Simulation summary

[r²SCAN] orthorhombic CdPb2S3 in Immm, orthorhombic, under biaxial strain of +0.8% in the (001) plane: volume = 24.8 Å³ per atom
[GGA-PBEsol] orthorhombic Hf2RuN3 in Immm, orthorhombic: volume = 10.9 Å³ per atom
[r2SCAN+rVV10] a-Ge34Te40Se26 (remark: a learned potential made the glass; this method failed its lab check; its conductivities tend to be low): Allen-Feldman thermal conductivity at 300 K = 0.135 W/(m K), thermal diffusivity at 300 K = 0.110 mm²/s
[LDA] monoclinic CH7N7O4 in Pc, monoclinic (remark: doubtful): mean electron effective mass = 5.99 electron masses
[r2SCAN+rVV10] monoclinic Bi2MoO4(TeO3)2 in C2/c, monoclinic: quadrupole coupling size (Mo) = 5.36 MHz, highest NQR line (Mo) = 1.50 MHz, field gradient Vzz (Te) = -49.4 ×10²¹ V/m², field gradient's asymmetry (Te) = 0.08
[r²SCAN] orthorhombic Nb4Cr2Si5 in Ibam, orthorhombic, Vac_Nb^{×}, 8j site at (0.24, 0.44, 0), Nb-rich conditions: formation energy = 2.33 eV
[PBEsol+U] wolframite-type NiMoO4 in P2/c (remark: not the ground state): largest spin moment on one atom = 1.789 μB [lab value: NiMoO4 (C2/m): ordered moment 1.62 μB (for Ni, 1.5 K, neutron powder diffraction)]
[HSE] monoclinic Zn2Al2S5 in P2_1, monoclinic: calculated least direct gap = 4.28 eV